Calculated properties

1. half-Heusler MnPdSb (F-43m): r²SCAN electrons per atom (filled shells, Sb 5p) 3.8, band centre from the Fermi level (filled shells, Sb 5p) -3.39 eV
2. NiTi2La (P4/mmm, tetragonal): BEEF-vdW (remark: doubtful) mean Fermi velocity 2.060 10⁵ m/s
3. ordered MgHf0.5Zr4.5 (P4/mmm, tetragonal): r²SCAN field gradient Vzz (Mg) 0.24 ×10²¹ V/m², field gradient's asymmetry (Mg) 0.00, quadrupole coupling size (Mg) 1.15 MHz, highest NQR line (Mg) 0.345 MHz, field gradient Vzz (Hf) -7.24 ×10²¹ V/m², field gradient's asymmetry (Hf) 0.00
4. MgZrO3 (R3c): r²SCAN shifted to the HSE06 gap onset of direct absorption at 1 per μm 6.47 eV, calculated onset above band gap 0.01 eV, onset of direct absorption at 10 per μm 6.59 eV, direct absorption at 589 nm 0.00 per μm, efficiency of an ideal solar cell 0.5 μm thick by direct absorption 0.0 %
5. B2 CoTi: r²SCAN volume 13.3 Å³/atom
6. BaGaGe (P63/mmc), (10-14) surface, ending in GaGe over GaGe and 4 Ba: r²SCAN work function 3.11 eV
7. CuTaTi (P4/nmm, tetragonal), at a pressure of 9 GPa: SevenNet-l3i5 (machine-learned potential) lowest optical phonon at the zone centre (negative if imaginary) 84.96 cm⁻¹
8. GaZn2CuTe4 (I-42m, tetragonal): r²SCAN+rVV10 and r²SCAN (remark: signs depend on the cell's orientation) piezoelectric strain coefficient (d14) -1.9 pC/N, piezoelectric strain coefficient (d36) -1.8 pC/N
9. CaB4S7 (Pmn21, orthorhombic), T = 300 K: r²SCAN frequency below which heat is carried in 100 nm grains (50%) 204 cm-1, frequency below which heat is carried in 100 nm grains (90%) 356 cm-1
10. alpha-quartz GeO2 (P3121), Hf on Ge's site next to a vacancy of Ge: HSE (remark: Hf_Ge–v_Ge(-2) can rearrange into a lower defect) metastable transition level above valence band (-2/-3) 5.00 eV, metastable transition level below conduction band (-2/-3) 0.47 eV
11. TmRbS2 (R-3m, rhombohedral): r²SCAN+rVV10 mean on site force constant (Rb) 41 N/m, mean on site force constant (Tm) 140 N/m, mean on site force constant (S) 103 N/m
12. Ge21Mo79 amorphous alloy: r²SCAN (remark: a learned potential made the glass; some cells are partly ordered; this method failed its lab check) total thermal conductivity at 300 K 5.93 W/(m K), electronic thermal conductivity at 300 K 5.17 W/(m K), vibrational thermal conductivity at 300 K 0.76 W/(m K)
13. Au6MgGe (I4/mmm, tetragonal): r²SCAN states at Fermi level with spin-orbit coupling 0.33 per eV per atom
14. Cu2TiGe (P4/mmm, tetragonal): SevenNet-l3i5 (machine-learned potential) formation energy -0.19 eV/atom
15. Ag2Ca6Sr (C2/m, monoclinic), (010) slab, outermost layer Ca (out of Ag2Ca6Sr), subsurface SrCa5Ag2 (out of Ag2Ca6Sr) and Ag2Ca6Sr: r²SCAN surface energy 0.65 J/m2
16. Al3PtSc3Ge2 (P-62m, hexagonal): r²SCAN plasma energy 3.1 eV, root mean square Fermi speed 0.37 ×10⁶ m/s, coupling weighted logarithmic mean phonon energy 19 meV, coupling weighted root mean square phonon energy 23 meV, lambda times mean square phonon energy 320 meV², phonon energy below which half of lambda lies 20 meV
17. OsNd2LiO6 (P21/c, monoclinic): r²SCAN rms displacement along one axis at 0 K (Li) 0.089 Å, rms displacement along one axis at 0 K (Nd) 0.033 Å, rms displacement along one axis at 0 K (Os) 0.026 Å, rms displacement along one axis at 0 K (O) 0.055 Å
18. FeF3 (P6/mmm): r²SCAN+U Curie Weiss temperature -617 K; vs experiment: Curie-Weiss temperature = -600 K (hexagonal tungsten bronze, approximate value)
19. Cu2GeSe3 (Cc, monoclinic): r²SCAN formation energy -0.29 eV/atom; vs experiment: formation enthalpy = -173.9 kJ/mol (powder, 298 K, EMF with a solid Cu+ electrolyte)
20. ordered WSe1.5S0.5 (P-6m2, hexagonal): r²SCAN+rVV10 compliances at 0 K (S11 + S12) 3.91 1/TPa, compliances at 0 K (S13) -0.86 1/TPa, compliances at 0 K (S33) 21.5 1/TPa
21. Ga2CoS4 (I-4, tetragonal): r²SCAN elastic constant (C11) 73.1 GPa, elastic constant (C12) 37.2 GPa, elastic constant (C13) 39.1 GPa, elastic constant (C33) 81.1 GPa, elastic constant (C44) 43.4 GPa, elastic constant (C66) 45.0 GPa
22. ZnZr4 (I4/m, tetragonal): r²SCAN elastic constant (C11) 137 GPa, elastic constant (C12) 68.2 GPa, elastic constant (C13) 73.5 GPa, elastic constant (C33) 120 GPa, elastic constant (C44) 46.2 GPa, elastic constant (C66) 41.6 GPa
23. BiAlPt2Zr2 (I-42d, tetragonal): r²SCAN mean phonon frequency (Zr) 181 cm-1, mean phonon frequency (Pt) 116 cm-1, mean phonon frequency (Al) 265 cm-1, mean phonon frequency (Bi) 109 cm-1
24. CaCoSi2O6 (C2/c): r²SCAN+U shifted to the HSE06 gap refractive index at 589 nm (at 33° from c) 1.72, refractive index at 589 nm (along b) 1.74, refractive index at 589 nm (at 49° from a) 1.75
25. Cu2SrS2 (Pnma, orthorhombic): r²SCAN vibrational free energy (50 K) 29 meV/atom, vibrational free energy (100 K) 25 meV/atom, vibrational free energy (200 K) 4 meV/atom, vibrational free energy (298 K) -27 meV/atom, vibrational free energy (600 K) -167 meV/atom, vibrational free energy (1000 K) -412 meV/atom
26. SnTiHf2C4 (P3m1, trigonal): HSE volume 15.0 Å³/atom
27. Pt3PdS8 (R-3m, rhombohedral): r²SCAN+rVV10 energy above hull 34 meV/atom, cohesive energy 4.34 eV/atom, density 6.64 g/cm³, formation energy with spin-orbit coupling -0.388 eV/atom
28. FeBiO3 (R3m, rhombohedral): PBEsol+U (remark: without LO-TO splitting) highest zone-center phonon frequency 604 cm-1; vs experiment: FeBiO3 (R3c): highest zone-centre phonon = 598.84 cm⁻¹ (E mode, highest Raman-active mode)
29. BaPt5 (P6/mmm), Pt migration by the interstitial mechanism, path: the easiest: r²SCAN on a learned potential's paths migration barrier 1.57 eV
30. L12 Rh3Th: B3LYP volume 18.0 Å³/atom; vs experiment: volume = 17.82 Å³/atom (diffraction)
31. Ti3HfAlMg3N8 (R-3m, rhombohedral): GGA-PBEsol density 5.69 g/cm³, energy above competing phases 55 meV/atom, states at Fermi level 0.16 per eV per atom
32. GaCuTeSe (Cc, monoclinic), (11-1) slab, outermost layer Te, subsurface Ga, from the bulk band edges: HSE surface electron affinity 3.87 eV